Simulation summary

tetragonal Nb2W3 (I4/mmm) was studied in r2SCAN meta-GGA (remark: metallic, and in good metals electrons carry most of the heat), where its bulk over shear modulus equals 2.59, its longitudinal sound speed equals 5.14 km/s, its transverse sound speed equals 2.60 km/s, its mean sound speed equals 2.91 km/s, its Debye temperature equals 340 K and its minimum lattice thermal conductivity equals 0.88 W/(m K).

Mg2GeSe4 (Pnma) was studied in r2SCAN meta-GGA, where its bulk over shear modulus equals 1.88, its longitudinal sound speed equals 4.35 km/s, its transverse sound speed equals 2.43 km/s, its mean sound speed equals 2.71 km/s, its Debye temperature equals 279 K and its minimum lattice thermal conductivity equals 0.62 W/(m K).

trigonal As2BaO6 (P-31m) was studied in r2SCAN meta-GGA, where its bulk over shear modulus equals 2.04, its longitudinal sound speed equals 6.16 km/s, its transverse sound speed equals 3.35 km/s, its mean sound speed equals 3.74 km/s, its Debye temperature equals 467 K and its minimum lattice thermal conductivity equals 1.3 W/(m K).

orthorhombic ordered Mg0.5Zn0.5Te (Pmn21) was studied in r2SCAN+rVV10, where its bulk over shear modulus equals 2.51, its longitudinal sound speed equals 3.82 km/s, its transverse sound speed equals 1.95 km/s, its mean sound speed equals 2.18 km/s, its Debye temperature equals 208 K and its minimum lattice thermal conductivity equals 0.44 W/(m K).

cubic Gd3OZn (Pm-3m) was studied in r2SCAN meta-GGA (remark: metallic, and in good metals electrons carry most of the heat), where its bulk over shear modulus equals 1.66, its longitudinal sound speed equals 4.13 km/s, its transverse sound speed equals 2.39 km/s, its mean sound speed equals 2.65 km/s, its Debye temperature equals 282 K and its minimum lattice thermal conductivity equals 0.63 W/(m K).

cubic CCo3Ga (Pm-3m) was studied in r2SCAN meta-GGA (remark: metallic, and in good metals electrons carry most of the heat), where its bulk over shear modulus equals 2.01, its longitudinal sound speed equals 6.65 km/s, its transverse sound speed equals 3.64 km/s, its mean sound speed equals 4.06 km/s, its Debye temperature equals 554 K and its minimum lattice thermal conductivity equals 1.6 W/(m K).

orthorhombic GeTa (Immm) was studied in r2SCAN meta-GGA (remark: metallic, and in good metals electrons carry most of the heat), where its bulk over shear modulus equals 2.04, its longitudinal sound speed equals 4.84 km/s, its transverse sound speed equals 2.63 km/s, its mean sound speed equals 2.94 km/s, its Debye temperature equals 338 K and its minimum lattice thermal conductivity equals 0.84 W/(m K).

cubic GaRhRuSi (F-43m) was studied in r2SCAN meta-GGA (remark: metallic, and in good metals electrons carry most of the heat), where its bulk over shear modulus equals 2.93, its longitudinal sound speed equals 6.03 km/s, its transverse sound speed equals 2.92 km/s, its mean sound speed equals 3.28 km/s, its Debye temperature equals 416 K and its minimum lattice thermal conductivity equals 1.2 W/(m K).

orthorhombic AlRuTi (Cmcm) was studied in r2SCAN meta-GGA (remark: metallic, and in good metals electrons carry most of the heat), where its bulk over shear modulus equals 1.83, its longitudinal sound speed equals 6.78 km/s, its transverse sound speed equals 3.81 km/s, its mean sound speed equals 4.24 km/s, its Debye temperature equals 516 K and its minimum lattice thermal conductivity equals 1.3 W/(m K).

Within r2SCAN meta-GGA, orthorhombic HfIn3Ir2Zr2 (Amm2) (remark: metallic, and in good metals electrons carry most of the heat) is found to have a bulk over shear modulus of 2.25, a longitudinal sound speed of 4.41 km/s, a transverse sound speed of 2.33 km/s, a mean sound speed of 2.61 km/s, a Debye temperature of 286 K and a minimum lattice thermal conductivity of 0.69 W/(m K).

Within r2SCAN meta-GGA, tetragonal GeHfNb (I4/mmm) (remark: metallic, and in good metals electrons carry most of the heat) is found to have a bulk over shear modulus of 2.28, a longitudinal sound speed of 4.88 km/s, a transverse sound speed of 2.57 km/s, a mean sound speed of 2.87 km/s, a Debye temperature of 325 K and a minimum lattice thermal conductivity of 0.80 W/(m K).

Within r2SCAN meta-GGA, orthorhombic IrRu5Sc6 (Immm) (remark: metallic, and in good metals electrons carry most of the heat) is found to have a bulk over shear modulus of 2.45, a longitudinal sound speed of 5.43 km/s, a transverse sound speed of 2.79 km/s, a mean sound speed of 3.13 km/s, a Debye temperature of 367 K and a minimum lattice thermal conductivity of 0.95 W/(m K).

Within r2SCAN meta-GGA, rhombohedral CrNb2V3 (R-3m) (remark: metallic, and in good metals electrons carry most of the heat) is found to have a bulk over shear modulus of 3.14, a longitudinal sound speed of 6.37 km/s, a transverse sound speed of 3.01 km/s, a mean sound speed of 3.39 km/s, a Debye temperature of 411 K and a minimum lattice thermal conductivity of 1.1 W/(m K).

MnTe2O5 (Pbcn) was studied in r2SCAN+U, where its bulk over shear modulus equals 2.07, its longitudinal sound speed equals 4.33 km/s, its transverse sound speed equals 2.35 km/s, its mean sound speed equals 2.62 km/s, its Debye temperature equals 313 K and its minimum lattice thermal conductivity equals 0.81 W/(m K).

As measured, LiCl (Fm-3m) has a Debye temperature of 420 K (from measurements near half the Debye temperature). As measured, LiCl (NaCl structure, Fm-3m) has a longitudinal speed of sound of 5.26 km/s (polycrystal, derived from elastic constants and density, VRH average). As measured, LiCl (rock salt, Fm-3m) has a transverse speed of sound of 3.108 km/s (300 K, Hill average of single-crystal constants, ultrasonic pulse). LiCl (P63mc) was studied in r2SCAN meta-GGA, where its bulk over shear modulus equals 2.85, its longitudinal sound speed equals 4.73 km/s, its transverse sound speed equals 2.32 km/s, its mean sound speed equals 2.60 km/s, its Debye temperature equals 283 K and its minimum lattice thermal conductivity equals 0.70 W/(m K).

Ta2Ni2Ir (P4/mbm) was studied in r2SCAN meta-GGA (remark: metallic, and in good metals electrons carry most of the heat), where its bulk over shear modulus equals 2.03, its longitudinal sound speed equals 5.33 km/s, its transverse sound speed equals 2.90 km/s, its mean sound speed equals 3.24 km/s, its Debye temperature equals 400 K and its minimum lattice thermal conductivity equals 1.1 W/(m K).

triclinic F4GeZn (P-1) was studied in r2SCAN+rVV10, where its bulk over shear modulus equals 1.47, its longitudinal sound speed equals 3.60 km/s, its transverse sound speed equals 2.15 km/s, its mean sound speed equals 2.38 km/s, its Debye temperature equals 301 K and its minimum lattice thermal conductivity equals 0.79 W/(m K).

Y6RhIn2 (P-62m) was studied in r2SCAN meta-GGA (remark: metallic, and in good metals electrons carry most of the heat), where its bulk over shear modulus equals 2.28, its longitudinal sound speed equals 4.01 km/s, its transverse sound speed equals 2.11 km/s, its mean sound speed equals 2.36 km/s, its Debye temperature equals 231 K and its minimum lattice thermal conductivity equals 0.50 W/(m K).

monoclinic Ge3Pt2 (P21/m) was studied in r2SCAN meta-GGA (remark: metallic, and in good metals electrons carry most of the heat), where its bulk over shear modulus equals 2.69, its longitudinal sound speed equals 4.04 km/s, its transverse sound speed equals 2.01 km/s, its mean sound speed equals 2.26 km/s, its Debye temperature equals 256 K and its minimum lattice thermal conductivity equals 0.65 W/(m K).

Within r2SCAN meta-GGA, Pt6SnTe2 (I4mm) (remark: metallic, and in good metals electrons carry most of the heat) is found to have a bulk over shear modulus of 4.46, a longitudinal sound speed of 3.56 km/s, a transverse sound speed of 1.48 km/s, a mean sound speed of 1.67 km/s, a Debye temperature of 186 K and a minimum lattice thermal conductivity of 0.51 W/(m K).

ScHfS3 (P21/m) was studied in r2SCAN meta-GGA (remark: metallic, and in good metals electrons carry most of the heat), where its bulk over shear modulus equals 1.77, its longitudinal sound speed equals 4.75 km/s, its transverse sound speed equals 2.70 km/s, its mean sound speed equals 3.00 km/s, its Debye temperature equals 324 K and its minimum lattice thermal conductivity equals 0.74 W/(m K).

Within r2SCAN meta-GGA, trigonal Ni2Se3Sn (P-3m1) (remark: metallic, and in good metals electrons carry most of the heat) is found to have a bulk over shear modulus of 1.86, a longitudinal sound speed of 3.94 km/s, a transverse sound speed of 2.21 km/s, a mean sound speed of 2.46 km/s, a Debye temperature of 273 K and a minimum lattice thermal conductivity of 0.65 W/(m K).

Nb2CrRh (P4/mmm) was studied in r2SCAN meta-GGA (remark: metallic, and in good metals electrons carry most of the heat), where its bulk over shear modulus equals 3.61, its longitudinal sound speed equals 5.77 km/s, its transverse sound speed equals 2.59 km/s, its mean sound speed equals 2.93 km/s, its Debye temperature equals 351 K and its minimum lattice thermal conductivity equals 0.99 W/(m K).

Within r2SCAN meta-GGA, monoclinic CCa2Ge2Ir2 (C2/m) (remark: metallic, and in good metals electrons carry most of the heat) is found to have a bulk over shear modulus of 1.81, a longitudinal sound speed of 4.35 km/s, a transverse sound speed of 2.45 km/s, a mean sound speed of 2.73 km/s, a Debye temperature of 309 K and a minimum lattice thermal conductivity of 0.74 W/(m K).

In experiments on CrSi2 (P6222), the Debye temperature is 793 K (single crystal, from elastic constants, from the single-crystal elastic constants of Nakamura). orthorhombic CrSi2 (Fddd) was studied in r2SCAN meta-GGA, where its bulk over shear modulus equals 1.39, its longitudinal sound speed equals 9.05 km/s, its transverse sound speed equals 5.49 km/s, its mean sound speed equals 6.06 km/s, its Debye temperature equals 798 K and its minimum lattice thermal conductivity equals 2.2 W/(m K).

Within r2SCAN meta-GGA, tetragonal Ca2Nb3O10Rb (P4/mmm) is found to have a bulk over shear modulus of 2.92, a longitudinal sound speed of 5.77 km/s, a transverse sound speed of 2.80 km/s, a mean sound speed of 3.14 km/s, a Debye temperature of 385 K and a minimum lattice thermal conductivity of 1.1 W/(m K).

YRh2Si2 (P4/nmm) was studied in r2SCAN meta-GGA (remark: metallic, and in good metals electrons carry most of the heat), where its bulk over shear modulus equals 2.84, its longitudinal sound speed equals 5.90 km/s, its transverse sound speed equals 2.89 km/s, its mean sound speed equals 3.24 km/s, its Debye temperature equals 380 K and its minimum lattice thermal conductivity equals 1.0 W/(m K).

SrAlSn (P63/mmc) was studied in r2SCAN meta-GGA (remark: metallic, and in good metals electrons carry most of the heat), where its bulk over shear modulus equals 1.36, its longitudinal sound speed equals 4.31 km/s, its transverse sound speed equals 2.62 km/s, its mean sound speed equals 2.90 km/s, its Debye temperature equals 281 K and its minimum lattice thermal conductivity equals 0.57 W/(m K).

In experiments on CSi (P63mc), the longitudinal speed of sound is 13.5 km/s (4H) and the Debye temperature is 1297 K (4H). In experiments on CSi (phase not stated), the transverse speed of sound is 7220 m/s (ceramic, sintered, high density plate, ultrasound). Within r2SCAN meta-GGA, 4H-CSi (P63mc) is found to have a bulk over shear modulus of 1.13, a longitudinal sound speed of 12.4 km/s, a transverse sound speed of 7.92 km/s, a mean sound speed of 8.71 km/s, a Debye temperature of 1191 K and a minimum lattice thermal conductivity of 3.3 W/(m K).

Within r2SCAN+rVV10, monoclinic Ba3Pd2Sb4 (C2/m) (remark: metallic, and in good metals electrons carry most of the heat) is found to have a bulk over shear modulus of 2.13, a longitudinal sound speed of 3.54 km/s, a transverse sound speed of 1.90 km/s, a mean sound speed of 2.13 km/s, a Debye temperature of 201 K and a minimum lattice thermal conductivity of 0.41 W/(m K).

monoclinic Sb4TaV (Cm) was studied in r2SCAN meta-GGA (remark: metallic, and in good metals electrons carry most of the heat), where its bulk over shear modulus equals 1.26, its longitudinal sound speed equals 4.53 km/s, its transverse sound speed equals 2.81 km/s, its mean sound speed equals 3.10 km/s, its Debye temperature equals 330 K and its minimum lattice thermal conductivity equals 0.72 W/(m K).

Within r2SCAN+rVV10, trigonal ordered NbTe0.5Se1.5 (P3m1) (remark: metallic, and in good metals electrons carry most of the heat) is found to have a bulk over shear modulus of 1.69, a longitudinal sound speed of 3.40 km/s, a transverse sound speed of 1.96 km/s, a mean sound speed of 2.17 km/s, a Debye temperature of 225 K and a minimum lattice thermal conductivity of 0.49 W/(m K).